DFT results

We ran MACE-MPA-0 (machine-learned potential) on Co2Ir4GaAl in P4/mmm (remark: without LO-TO splitting) and found that its highest-frequency Γ mode without LO–TO splitting is 307 cm-1. We ran DFT (PBEsol) on SnSSe in I4_1md, No. 109 (+0.5% uniaxial deformation along [110]) (remark: without LO-TO splitting) and found that its highest-frequency Γ mode without LO–TO splitting is 298 cm-1. We ran DFT (r2SCAN) on GaMn2Ge in I4mm, No. 107 (remark: without LO-TO splitting) and found that its highest-frequency Γ mode without LO–TO splitting is 268 cm-1. When monazite-type VLaO4 is calculated with DFT (r2SCAN) (remark: without LO-TO splitting), the highest-frequency Γ mode without LO–TO splitting is 897 cm-1. Measurements on it find a highest zone-centre phonon of 874.1 cm⁻¹ (monoclinic monazite, powder, 300 K, Raman spectroscopy). We ran MACE-MPA-0 (machine-learned potential) on Fe3MoSi2 in P4/mmm, No. 123 (+1.6% [001] uniaxial strain, lateral dimensions fixed) (remark: without LO-TO splitting) and found that its highest-frequency Γ mode without LO–TO splitting is 293 cm-1. We ran DFT (r2SCAN) on hexagonal Y2O2S in P-3m1 (remark: without LO-TO splitting) and found that its highest-frequency Γ mode without LO–TO splitting is 470 cm-1. We ran DFT (PBEsol) on Ti2NbC2 in C2/c (remark: without LO-TO splitting) and found that its highest-frequency Γ mode without LO–TO splitting is 672 cm-1. When RuTa2Ti in F-43m, No. 216 (pressurized to 9 GPa) is calculated with N12 (remark: without LO-TO splitting), the highest-frequency Γ mode without LO–TO splitting is 268 cm-1.